formula	symmetry	system	experiment	theory	remark	result
ortho-II YBCO6.5	-	absolute temperature 300 K	-	r2SCAN meta-GGA	metallic, and in good metals electrons carry most of the heat; the lattice part leaves out scattering by electrons, so may be too high	lattice contribution to the thermal conductivity parallel to a 3.7 W/(m K); κ_ph ∥ b 3.0 W/(m K); LTC along the c-axis 1.2 W/(m K)
orthorhombic ScCuGe2	Cmcm	-	-	r2SCAN meta-GGA	-	density of states at the Fermi energy 0.31 per eV per atom
Ga4Al2P3Sb3	Cm	-	-	rVV10	doubtful: it includes the strain energy of another functional's geometry	ΔH_f -0.23 eV/atom
monoclinic C6H4N2O4	P2_1/c	-	volume 10.42 Å³/atom (diffraction)	rVV10	-	V/N 10.1 Å³ per atom